- Sr3Li4Ge2N6 [C2/m, no. 12], at 600 K: DFT-r2SCAN κph ∥ a 1.6 W m-1 K-1, κph ∥ b 1.3 W m-1 K-1, κL,c 1.6 W m-1 K-1
- (001) indium(II) iodide surface [Pnna, no. 52], 11.0 Å film: AM05 (remark: doubtful: it includes the strain energy of another functional's geometry) surface energy per unit area 0.01 J/m²
- lanthanum oxyiodide [P4/nmm, no. 129]: DFT-HSE06 calculated minimum vertical gap between the valence and conduction bands 4.59 eV, calculated electronic band gap Eg with SOC included 4.24 eV, calculated spin-orbit-corrected direct band-gap energy 4.24 eV [measured: optical gap = 4.82 eV (powder, diffuse reflectance edge), band gap = 4.82 eV (powder, diffuse reflectance)]
- In3La [Pm-3m, no. 221]: DFT-r2SCAN formation energy per atom -0.59 eV per atom [measured: formation enthalpy = -49.94 kcal/mol (AuCu3 type, 298 K, DTA)]
- Ni2MgLa [P63/mmc, no. 194]: DFT-r2SCAN optical dielectric constant (real part, 633 nm) -3.3, ε″(633 nm) 21
- Al2ZnAgY4 [R-3m, no. 166]: DFT-r2SCAN per-atom electron population of the occupied Y(4d) states 2.2, centroid of the occupied Y 4d PDOS (EF = 0) -1.90 eV, per-atom electron population of the occupied Ag(4d) states 9.7, centroid of the occupied Ag 4d PDOS (EF = 0) -5.11 eV, per-atom electron population of the occupied Zn(3d) states 9.9, centroid of the occupied Zn 3d PDOS (EF = 0) -7.31 eV
- Sc4IrCu2Al [R-3m], (0001) surface, ending in Cu over Sc: DFT-r2SCAN work function 3.30 eV
- SnZnAu4Mg2 [R-3m, no. 166]: DFT-r2SCAN unscreened intraband plasma energy 6.88 eV, lowest principal unscreened plasma frequency 6.82 eV, lowest plasmon excitation energy 11.76 eV, LSPR quality factor −ε′/ε″ (λ = 633 nm) 0.98, total solar absorptance of an opaque surface 21 %, visible transmittance T_vis at a film thickness of 10 nm 17 %
- NpCs4O5 [I4, no. 79]: r2SCAN+rVV10 cell volume per atom 23.1 Å³ per atom
- ZnNi4La [F-43m, no. 216]: DFT-r2SCAN calculated energy gap 0.00 eV
- lanthanum monogermanide [Pnma, no. 62], spin-orbit: if heavy: DFT-r2SCAN ρph(300 K) along the best-conducting direction (r2SCAN, SOC-corrected where applicable) 51.44 micro-ohm cm, resistivity anisotropy ρ_max/ρ_min (r2SCAN, with any spin-orbit correction) 2.43, ρph(77 K) from Ziman's formula (r2SCAN, with any SOC correction) 15.26 micro-ohm cm, d ln ρe-ph/dT at T = 300 K (r2SCAN, SOC-corrected where applicable) 0.349 % per K, Drude relaxation time at 300 K (r2SCAN, with any spin-orbit correction) 6.7 fs, plasma frequency (r2SCAN, with any SOC correction) 3.02 eV
- TiZr2N [Immm, no. 71]: DFT-r2SCAN (remark: metallic, and in good metals electrons carry most of the heat) electronic thermal conductivity LσT at 300 K (Wiedemann–Franz) 21 W m-1 K-1, Pugh's ratio B/G 1.90, compressional wave velocity 6.48 km s⁻¹, speed of sound (transverse waves) 3.60 km s⁻¹, Debye-averaged speed of sound 4.01 km s⁻¹, Debye temperature θD 465 K, κL,min 1.2 W m-1 K-1
- ordered Hf0.5Zr0.5O2 [Pc, no. 7], Al_{Zr}-Ta_{Hf}, an ordered alloy: PBE0 E_bind for (Al_{Zr}-Ta_{Hf}) (q = +1) formed from Al_{Zr} (q = 0) + Ta_{Hf} (q = +1) (positive = bound) 0.21 eV, E_bind for (Al_{Zr}-Ta_{Hf}) (q = 0) formed from Al_{Zr} (q = -1) + Ta_{Hf} (q = +1) (positive = bound) 0.34 eV, E_bind for (Al_{Zr}-Ta_{Hf}) (q = -1) formed from Al_{Zr} (q = -1) + Ta_{Hf} (q = 0) (positive = bound) 0.07 eV, E_bind for (Al_{Zr}-Ta_{Hf}) (q = -2) formed from Al_{Zr} (q = -1) + Ta_{Hf} (q = -1) (positive = bound) -0.02 eV
- C12H12BrP [C2/m, no. 12]: r2SCAN+rVV10 C–H nearest-neighbor distance 1.08 angstrom, distance between nearest carbon atoms 1.39 angstrom, H–P nearest-neighbor distance 1.41 angstrom, H–Br nearest-neighbor distance 2.50 angstrom
- YMg2SiGe [Cmme, no. 67], 2 + 2 superlattice: DFT-r2SCAN cell volume per atom 20.5 Å³ per atom
- Al4Nb3Ti [Pmn21, no. 31]: DFT-r2SCAN density of electronic states at εF 0.62 per eV per atom
- PbGeP2O8 [C2/m, no. 12]: DFT-r2SCAN energy above hull (E_hull) 5 meV atom⁻¹, cohesive energy Ec 5.15 eV per atom, crystallographic density Dx 5.24 g cm⁻³, SOC-corrected formation energy -2.104 eV per atom
- Al8Fe4Sc [I4/mmm, no. 139]: DFT-PBEsol electron-phonon resistivity at 300 K 21.0 micro-ohm cm
- ordered IrAl0.5Ga0.5 [Fm-3m, no. 225]: WC mean density of states in a window of roughly ±0.2 eV centred on EF 0.425 states/eV per atom, avg. Fermi velocity vF 3.657 10⁵ m/s
- Cd7ZnTe8 [F-43m]: r2SCAN and r2SCAN+rVV10 (remark: signs depend on the cell's orientation) linear electrooptic coefficient r41 (ionic term) 0.62 pm/V
- HfSc2S5 [Cmcm, no. 63]: DFT-r2SCAN magnitude of CQ(Hf) 1048 MHz, Hf NQR frequency ν_NQR (highest line) 214 MHz
- Zn2Rh2CaB [P4/mmm, no. 123]: PET-OMat-S (machine-learned potential) incompressibility 109 GPa
- CoCaB [P4/nmm, no. 129]: r2SCAN+rVV10 modulus of rigidity 44.2 GPa, Young modulus 108 GPa, ν 0.22, crystallographic density Dx 3.59 g cm⁻³, bulk modulus 55.6 GPa, universal elastic anisotropy (AU) 3.1
- Au3MgGe [P-1, no. 2]: DFT-r2SCAN magnitude of CQ(Ge) 36.8 MHz, Ge NQR frequency ν_NQR (highest line) 6.12 MHz
- AuHF6 [C2, no. 5]: r2SCAN+rVV10 average QTAIM charge of Au 2.20 e, average QTAIM charge of H 0.75 e, average QTAIM charge of F -0.49 e
- InZrLu2O [P4/mmm, no. 123]: MACE-MPA-0 (machine-learned potential) isotropic shear modulus μ (Hill approximation) 50.35 GPa, E_VRH 128.6 GPa, C11 141.2 GPa, C12 61.49 GPa, C13 74.62 GPa, C33 169.5 GPa
- PdPrSb2 [P4/nmm, no. 129]: r2SCAN+rVV10 total DOS at the Fermi energy calculated with SOC 0.63 per eV per atom
- YbSnI4 [P2/m]: r2SCAN+rVV10 Yb–I nearest-neighbor distance 3.11 angstrom, Sn–I nearest-neighbor distance 3.18 angstrom
- Fe2CsS3 [Cmcm, no. 63], at 600 K: r2SCAN+rVV10 phonon thermal conductivity (κph) 1.1 W m-1 K-1, phonon thermal conductivity of the isotopically pure crystal 1.1 W m-1 K-1, phonon thermal conductivity for a grain size of 100 nm 0.94 W m-1 K-1, lattice thermal diffusivity 0.64 mm²/s, volumetric heat capacity at constant volume 1.63 MJ/(m³ K), anharmonic linewidth/frequency (heat-capacity-weighted, %) 4.8
- antifluorite dimagnesium carbide: DFT-r2SCAN root-mean-square displacement of Mg along one axis at 298 K 0.084 angstrom, root-mean-square displacement of C along one axis at 298 K 0.072 angstrom
- Ga5Cu7Zr [Imm2, no. 44]: DFT-r2SCAN stiffness matrix element C44 63.7 GPa, stiffness matrix element C55 77.3 GPa, stiffness matrix element C66 73.7 GPa
- fluorite-type SrCl2 [Fm-3m]: r2SCAN+rVV10 energy above hull (E_hull) 9 meV atom⁻¹, cohesive energy Ec 4.45 eV per atom, crystallographic density Dx 3.14 g cm⁻³ [measured: cohesive energy = 4.267 eV per atom, density = 3.05 g/cm³ (288 to 298 K)]